Crystal & Symmetry & Case & Theory & Atomic volume [Å³/atom] & experiment \\
\hline
Rb2CuVTe4 & Fddd & - & r²SCAN+rVV10 & 34.4 & - \\
Pb$_2$HfS$_4$ & Pbam, orthorhombic & - & r²SCAN+rVV10 & 24.5 & - \\
Y2ZrTe4 & C2/m & - & r²SCAN+rVV10 & 31.1 & - \\
IrCoCuAl$_3$ & P4mm, tetragonal & - & DFT (PBEsol) & 12.5 & - \\
Cs2ZnCoO4 & Fddd & - & r²SCAN+U & 20.8 & - \\
C$_{13}$H$_{14}$N$_2$O$_3$ & P-1, triclinic & - & r²SCAN+rVV10 & 9.0 & - \\
Li$_2$GeIrO$_6$ & Pnn2, orthorhombic & - & r2SCAN meta-GGA & 9.8 & - \\
MoW$_8$ & I4/mmm, tetragonal & - & MACE-MPA-0 (machine-learned potential) & 16.0 & - \\
In$_2$CdF$_4$ & I4/mmm, tetragonal & - & r²SCAN+rVV10 & 16.2 & - \\
Ag$_2$ZrIn & P4mm, tetragonal & - & r2SCAN meta-GGA & 19.7 & - \\
WO3 & P4/nmm & -2.4% biaxial strain in the (100) plane & r2SCAN meta-GGA & 13.5 & unstrained WO3 (P4/nmm): volume 13.83 Å³/atom (diffraction) \\
Mg3GaSn4 & Pmmm & - & DFT (PBEsol) & 22.9 & - \\